Crystal  Space group  Case  Theory  Remark  Result  experimental value
monoclinic Ca2LaPaBi4  No. 10  -  HSE06 hybrid DFT  -  calculated E_g 0.44 eV  -
tetragonal Ni11Ge3Se2  No. 139  -  r²SCAN+rVV10  -  crystallographic density D_x 8.42 g/cm^3; E_coh 4.78 eV atom⁻¹; density of states at the Fermi energy 0.32 per eV per atom  -
La2GeS  I41/amd  (101) surface, ending in LaS over LaGe  r²SCAN+rVV10  -  electron work function 2.88 eV  -
monoclinic CaY2Te4  No. 10  -  r²SCAN + spin-orbit coupling  The undoped crystal's own electrons and holes change the coefficient by 10 μV/K or more up to 10¹⁹ per cm³ at 900 K, and the second set's often at heavier doping and lower temperature too. Those values hang on the gap, and on giving electrons and holes the same relaxation time. r2SCAN usually makes a gap too narrow. HSE06 gives these bands a gap of 0.90 eV  n_i at 300 K 4.7e+13 per cm³; n_i at 600 K 7.1e+16 per cm³; n_i at 900 K 1.2e+18 per cm³  -
Sc8IrCu2  C2/m  -  r2SCAN meta-GGA  -  unscreened plasma frequency 1.29 eV; √⟨v_F²⟩ 1.74 ×10⁵ m/s; ρ·λ 55.1 ×10⁻¹⁶ Ω m²; ω_p,min 1.15 eV; maximum plasma frequency 1.43 eV; product of bulk resistivity and mean free path (ρ_0λ) along the optimal axis 41.8 ×10⁻¹⁶ Ω m²  -
27R-SiC  -  -1.6% biaxial strain in the (0001) plane  r2SCAN meta-GGA  -  lattice parameter a 3.029 Å; lattice parameter c 68.20 Å; crystallographic density D_x 3.318 g/cm^3; mean nearest-neighbour distance 1.862 Å; min. Si–1NN distance 1.861 Å; longest Si–X distance (X = first-shell neighbor) 1.890 Å  unstrained SiC (27R, R3m): a = 3.08, c = 68 Å, density 3.21 g/cm³
tetragonal LiFeF6  No. 102  -  r²SCAN+U  -  Fe local moment 2.51 Bohr magnetons  -
orthorhombic AgFeF4  No. 53  -  HSE06 hybrid DFT  -  calculated E_g 3.20 eV  -
monoclinic Fe2Ta2O7  No. 12  -  r²SCAN+U  -  average Bader volume of Fe 10.7 Å^3; average Bader volume of Ta 10.6 Å^3; average Bader volume of O 15.8 Å^3  -
monoclinic Be2Si2AsP3  No. 5  p-type conduction  r²SCAN + spin-orbit coupling  -  Seebeck coefficient at 600 K and a carrier concentration of 1e+18 cm⁻³ 625 μV/K; Seebeck coefficient at 600 K and a carrier concentration of 1e+19 cm⁻³ 428 μV/K; Seebeck coefficient at 600 K and a carrier concentration of 1e+20 cm⁻³ 239 μV/K; Seebeck coefficient at 600 K and a carrier concentration of 1e+21 cm⁻³ 88 μV/K  -
tetragonal RuPd3Al4  No. 123  -  r2SCAN meta-GGA  -  Ru 4d orbital occupancy per atom 7.7; centre of gravity of the occupied Ru 4d states with respect to the Fermi energy -2.43 eV; Pd 4d orbital occupancy per atom 9.4; centre of gravity of the occupied Pd 4d states with respect to the Fermi energy -4.06 eV; Al 3p orbital occupancy per atom 2.1; centre of gravity of the occupied Al 3p states with respect to the Fermi energy -4.24 eV  -
V6MnCo  P4/mmm  -  r2SCAN meta-GGA  -  volume per atom 12.5 Å3/atom  -
rhombohedral ZnCdTe2  No. 160  -  DFT (PBEsol)  -  directionally averaged hole effective mass (harmonic mean) 0.159 m₀  -
K2Zr(NH2)6  R-3c  -  r2SCAN meta-GGA  -  rms thermal displacement of H atoms parallel to c at 298 K 0.214 Å; root-mean-square displacement of hydrogen perpendicular to the c axis at 298 K 0.203 Å  -
hexagonal UCoGa  No. 189  +1.6% biaxial strain in the (0001) plane  DFT-LDA  -  magnetic moment per atom 0.29 μB per atom  unstrained UCoGa (P-62m): saturation moment per atom 0.2167 μB (spontaneous magnetization)
orthorhombic PtGe2 (010)/rhombohedral AgInO2 (01-12) junction  -  -  r²SCAN+rVV10  this method failed a lab check: work of separation  separation work 1.25 J m⁻²  -
tetragonal La2YMg  No. 99  -  r2SCAN meta-GGA  -  nearest-neighbour bond length d(Y–Mg) 3.31 Å; nearest-neighbour bond length d(La–Mg) 3.48 Å; nearest-neighbour bond length d(La–Y) 3.68 Å  -
monoclinic Y2Pt5B  No. 8  -  r2SCAN meta-GGA  -  resistivity–mean free path product along the worst axis 34.2 ×10⁻¹⁶ Ω m²  -
orthorhombic YScIn2N4  No. 25  -3% uniaxial strain along [001], other dimensions held  DD-RSH-CAM  -  calculated E_g 2.68 eV  -
tetragonal AgSnSeS  No. 99  -  r²SCAN+rVV10  -  calculated E_g 0.00 eV  -
monoclinic Gd(TeO3)F  No. 11  -  r2SCAN meta-GGA  -  Gd 5d orbital occupancy per atom 1.1; barycentre of the filled part of the Gd 5d band referenced to the valence band edge E_v -3.30 eV; Gd 4f orbital occupancy per atom 7.1; barycentre of the filled part of the Gd 4f band referenced to the valence band edge E_v -2.39 eV; Te 5s orbital occupancy per atom 1.3; barycentre of the filled part of the Te 5s band referenced to the valence band edge E_v -7.87 eV  -
cubic K2MnH6  No. 225  (110) facet, 8.6 Å film  DFT (PBEsol)  -  surface ionisation energy 5.24 eV  -
orthorhombic OsAs2 (010)/orthorhombic CaNb2O6 (010) junction  -  -  r²SCAN+rVV10  -  separation work 0.50 J m⁻²; minimum interfacial distance 1.90 Å; interfacial dipole energy 0.34 eV  -
tetragonal ZrTaFe2  No. 123  -  r2SCAN meta-GGA  -  DOS(E_F) (with SOC) 0.68 per eV per atom; cohesive energy per atom with spin-orbit coupling (SOC) 5.62 eV atom⁻¹  -
orthorhombic MgAg2Au3  No. 65  -  r2SCAN meta-GGA  -  B_0 116 GPa  -
AlN  -  manganese interstitial defect  HSE06 hybrid DFT  -  E(-1/0) - E_VBM 5.21 eV; E_CBM - E(-1/0) 0.39 eV  -
hexagonal Sc2AsBi  No. 194  at 1.5 GPa  r2SCAN meta-GGA  without LO-TO splitting  highest Γ-point phonon frequency 262 1/cm  -
triclinic C14H10Sb4  No. 2  -  r²SCAN+D3(BJ)  doubtful: the k-mesh, or the interpolation on it, may be too coarse  volume per atom 12.7 Å3/atom  -
rhombohedral La3Ni2Al7  No. 166  -  r2SCAN meta-GGA  -  average Bader volume of La 22.8 Å^3; average Bader volume of Ni 22.9 Å^3; average Bader volume of Al 17.2 Å^3  -
Ho3Al5O12 garnet  -  -  r2SCAN meta-GGA  -  zz component of the O electric-field-gradient tensor in its principal axis system 2.55 ×10²¹ V/m²; asymmetry parameter of the electric field gradient at O 0.92; O NQCC (absolute value) 1.58 MHz; highest nuclear quadrupole resonance frequency of oxygen 0.423 MHz  -
double perovskite Ca3WO6  -  -  r2SCAN meta-GGA  -  min. Ca–1NN distance 2.268 Å; longest Ca–X distance (X = first-shell neighbor) 2.754 Å  -
rhombohedral Ag2AuF  No. 160  -  r2SCAN meta-GGA  -  calculated E_g 0.00 eV  -